r2SCAN+rVV10 predicts that HgSe (space group I4/m, #87) has a theoretical density of 7.45 g/cm³, a ΔE vs. competing phases of 99 meV atom⁻¹ and a cohesive energy of 1.88 eV per atom. Measurements on HgSe (F-43m) find a cohesive energy of 1.82 eV per atom (298 K). Measurements on HgSe (tiemannite, F-43m) find a density of 8.266 g/cm³.

DFT-PBEsol gives AlB2N3 (space group I-4m2) (+1% biaxial strain in the (100) plane) (remark: doubtful) a hole eff. mass (directional harmonic avg.) of 0.780 m_e.

vdW-DF2 predicts that a sheet of GeSb2Se4 (space group R3m) (1 layer) has a cleaving energy of 0.33 J/m2.

PET-OMAD-S (machine-learned potential) predicts that antiperovskite Ca$_{3}$NSb has a bulk elastic modulus of 60 GPa.

PBE+D3 predicts that AuGa2 (space group Fm-3m) (at 5 GPa) (remark: without LO-TO splitting) has a highest optical phonon frequency at Γ of 170 cm^-1.

HSE06@PBE predicts that AlIn$_{2}$P$_{3}$ (space group P3m1, #156) has a calculated lowest direct band-gap energy E$_{dir}$ of 1.936 eV.

DFT-HSE06 gives delafossite InAgO$_{2}$ (space group R$\bar{3}$m, #166) a calculated bandgap of 1.64 eV. As measured, InAgO2 (R-3m) has a band gap of 2.05 eV (3-layer polytype, powder, diffuse reflectance).

time-dependent LDA gives OsEuB$_{4}$ (space group Cmmm, #65) an energy of the dominant peak in the electron energy-loss spectrum from time-dependent DFT of 31.8 eV.

r2SCAN+rVV10 predicts that Pb$_{3}$Hg$_{4}$Pd$_{3}$ (space group Im$\bar{3}$m, #229) has a volume per atom of 22.4 Å³ per atom.

PET-OMAD-S (machine-learned potential) gives Na (space group Im$\bar{3}$m, #229) a bulk elastic modulus of 8 GPa. Measurements on Na (Im-3m) find a bulk modulus of 6.6 GPa (isothermal).

DFT-r2SCAN predicts that IrRaF$_{6}$ (space group R$\bar{3}$, #148) (remark: the magnetic order is undecided) has a total magnetic moment per atom of 0.12 Bohr magnetons per atom.

optB88-vdW gives Na2O (space group Fm-3m) (-1% uniaxial strain along [001]) a calculated lowest direct band-gap energy E$_{dir}$ of 2.112 eV.

r2SCAN+rVV10 predicts that TaLiOF$_{4}$ (space group I$\bar{4}$, #82) has an enthalpy of formation of -3.40 eV per atom.

DFT-PBE predicts that Er$_{4}$Ba$_{3}$O$_{9}$ (space group R3, #146) has an enthalpy of formation of -3.22 eV per atom.

DFT-HSE06 gives Cd$_{2}$RbP$_{3}$ (space group Imm2, #44) a calculated bandgap of 0.00 eV.

DFT-r2SCAN gives RhYSi$_{3}$ (space group I4mm, #107) a theoretical density of 5.44 g/cm³, a ΔE vs. competing phases of 14 meV atom⁻¹, a cohesive energy of 5.51 eV per atom and a N(E$_{F}$) of 0.29 per eV per atom.